First-principles data

crystal, symmetry, system, functional, result, observed
C20H12Cd3N2O12, P-1, -, hybrid DFT (HSE06), computed minimum vertical gap between the valence and conduction bands 3.68 eV; computed band gap with SOC 3.66 eV, -
triclinic Ag2InGaSeTe3, "P1, no. 1", "ordering with P1 symmetry, 50% of pairs unlike", DFT-PBEsol, configurational energy relative to the ordered P1 structure containing 67% unlike pairs 32.61 meV/atom, -
rhombohedral CaZn3 intermetallic, "R-3m, no. 166", -, DFT (r2SCAN), reflectivity at 450 nm 58 %; reflectivity at 550 nm 74 %; reflectivity at 633 nm 78 %; reflectivity at 650 nm 78 %, -
monoclinic Pb5S2I6, "C2/m, no. 12", r2SCAN+rVV10 optimized structure, PBE0, computed minimum vertical gap between the valence and conduction bands 3.10 eV, band gap = 1.73 eV (diffuse reflectance)